{"compound": "tetragonal Co₃Al₄", "space_group": "I4/mmm", "method": "r2SCAN", "remark": "doubtful", "volume [Å³/atom]": 13}
{"compound": "monoclinic Rh₂Si₂Se", "space_group": "P2₁/m", "method": "r2SCAN+rVV10", "volume [Å³/atom]": 17}
{"compound": "AuSn2", "space_group": "R-3m", "method": "MACE-MPA-0 (machine-learned potential)", "remark": "doubtful", "volume [Å³/atom]": 26, "lab value": "AuSn2 (Pbca): volume = 23.72 Å³/atom (diffraction)"}
{"compound": "cubic CaLi", "space_group": "Pm3̄m", "method": "BEEF-vdW", "volume [Å³/atom]": 31}
{"compound": "orthorhombic CaRu₂B₆", "space_group": "Immm", "method": "r2SCAN", "volume [Å³/atom]": 10}
{"compound": "orthorhombic ZrNbB₄", "space_group": "Pmmm", "system": "(1,1) superlattice", "method": "PBEsol", "volume [Å³/atom]": 10}
{"compound": "LaScO3", "space_group": "R-3c", "method": "r2SCAN", "volume [Å³/atom]": 13, "lab value": "LaScO3 (Pnma): volume = 13.31 Å³/atom (diffraction)"}
{"compound": "tetragonal Li₂BeGeO₄", "space_group": "I4̄", "method": "r2SCAN", "volume [Å³/atom]": 9}
{"compound": "triclinic Lu₁₅UW₇SbO₄₈", "space_group": "P1", "method": "r2SCANh", "volume [Å³/atom]": 12}
{"compound": "tetragonal La₄FeRu₃As₄O₄", "space_group": "P4̄m2", "method": "r2SCAN", "volume [Å³/atom]": 18}
{"compound": "hexagonal Hf₄C₂BiSe", "space_group": "P6̄m2", "method": "r2SCAN", "volume [Å³/atom]": 17}
{"compound": "Ni4Pd2O9", "space_group": "P-3c1", "method": "r2SCAN+U", "volume [Å³/atom]": 10}